First-principles data

With r2SCAN, we obtain for TiNb2In (space group P4/mmm) an absorption of a small sphere in water (400 to 700 nm) of 12 μm²/μm³ and an absorption of a small sphere in water (700 to 1350 nm) of 4.2 μm²/μm³.
Calculations on SmN (space group Fm-3m) with r2SCAN (remark: 4f moments left out) yield a magnetic moment of 0.00 μB/atom. Experimentally, SmN (Fm-3m) has a net moment of 0.0175 μB/atom (roughly, with spin and orbital parts nearly cancelling).
With r2SCAN, we obtain for Co3Ni4Ir2 (space group C2/m, No. 12) a plasma frequency of 4.47 eV, a rms Fermi velocity of 3.39 ×10⁵ m/s, a resistivity times mean free path of 10.8 ×10⁻¹⁶ Ω m², a lowest plasma frequency of 4.31 eV, a highest plasma frequency of 4.65 eV and a resistivity times mean free path along best axis of 10.1 ×10⁻¹⁶ Ω m².
Calculations on MnGaAlO4 (space group Cmcm, No. 63) with r2SCAN+U yield a largest spin moment within a sphere of 4.27 μB, a mean spin splitting in the top 1 eV of filled states of 0.004 eV, a mean spin splitting in the bottom 1 eV of empty states of 0.002 eV and a best other order less best altermagnet of 0.3 meV per magnetic atom.
With r2SCAN, we obtain for ordered Ge0.5Si0.5 (space group P-6m2, No. 187) a rms displacement at 298 K (Ge, c) of 0.078 Å, a rms displacement at 298 K (Ge, perpendicular to c) of 0.079 Å, a rms displacement at 298 K (Si, c) of 0.077 Å and a rms displacement at 298 K (Si, perpendicular to c) of 0.081 Å.
With r2SCAN+rVV10, we obtain for zinc-blende AlP (space group F-43m) a volume of 20.5 Å³/atom.
With r2SCAN, we obtain for amorphous W70Al30 (remark: a learned potential made the glass; some cells are partly ordered; this method failed its lab check) a total thermal conductivity (600 K) of 8.82 W/(m K).
With r2SCAN+rVV10 shifted to the HSE06 gap, we obtain for Rb2LiCmBr6 (space group Fm-3m, No. 225) a refractive index at long wavelengths of 1.74, an electronic permittivity of 3.04, a refractive index at 589 nm of 1.77, a Abbe number of 38, an onset of direct absorption at 1 per μm of 5.47 eV and a calculated onset above band gap of 0.15 eV.
With HSE06, we obtain for AcCrO4Br (space group C2/m) a calculated least direct gap of 2.18 eV, a calculated band gap with spin-orbit coupling of 2.04 eV and a calculated least direct gap with spin-orbit coupling of 2.14 eV.
With r2SCAN, we obtain for chromium nitride (space group P63/mmc, No. 194) a largest spin moment within a sphere of 2.19 μB and a best other order less best altermagnet of -353 meV per magnetic atom. Experiment gives CrN (phase not stated) an ordered moment of 2.4 μB (for Cr, 77 K).
Calculations on silver indium sulfide (space group R3m, No. 160) with r2SCAN yield a band centre from the valence band top (filled shells, S 3p) of -2.51 eV.
With GW (G₀W₀@r2SCAN), we obtain for ordered Cs0.5Na0.5O (space group C2/c, No. 15) a calculated band gap of 4.08 eV.
With r2SCAN with HSE06 band edges, we obtain for the SiGe(001)–Sr interface an electron barrier of 0.60 eV and a hole barrier of 0.44 eV.
With r2SCAN+rVV10 shifted to the HSE06 gap, we obtain for In2HfBr6 (space group R-3) a refractive index at 589 nm (across c) of 2.35 and a refractive index at 589 nm (along c) of 2.27.
Calculations on cubic Laves phase ZrNi2 with r2SCAN yield a density of 8.39 g/cm³, an energy above competing phases of 56 meV/atom, a cohesive energy of 5.39 eV/atom and a states at Fermi level of 0.97 per eV per atom.
Calculations on MgAu4Al2 (space group P63/mmc, No. 194) with r2SCAN yield a mean Bader basin volume (Mg) of 5.8 Å³, a mean Bader basin volume (Au) of 24.8 Å³ and a mean Bader basin volume (Al) of 6.8 Å³.
With HSE06, we obtain for a (110) slab of Cs2RbScF6 (approximately 13 Å thick, indexed in the ordered unit cell, with Cl on the outermost F sites) an ionization potential of 6.72 eV.
Calculations on C9H13Cl2NO2 (space group P21) with r2SCAN+rVV10 yield an energy above hull of 234 meV/atom, a cohesive energy of 4.45 eV/atom and a density of 1.56 g/cm³.
With r2SCAN+U, we obtain for Ba3CrTa2O9 (space group C2/m) a largest spin moment within a sphere of 3.08 μB.
With vdW-DF-C09, we obtain for Ta4CoNi3Si4 (space group Pmm2) (remark: doubtful: it includes the strain energy of another functional's geometry) a formation energy of -0.26 eV/atom.
Calculations on Ba4AsS3 (space group Pm-3m, No. 221) with MS2 yield a density of states within about 0.2 eV of the Fermi level of 0.520 states/eV per atom.
With r2SCAN+rVV10, we obtain for a film of GaN(110) (F-43m) on Mg2Ge(110) (Fm-3m) a work of separation of 2.18 J/m², a shortest distance across of 2.09 Å and an interface dipole of -0.02 eV.
With HISS, we obtain for the (10-11) surface of La4ZnAl2 (space group R-3m) (8.9 Å film) (remark: doubtful: it includes the strain energy of another functional's geometry) a surface energy of 0.98 J/m2.
Calculations on β-NaOH·4H2O with r2SCAN+rVV10 yield a volume of 8.0 Å³/atom.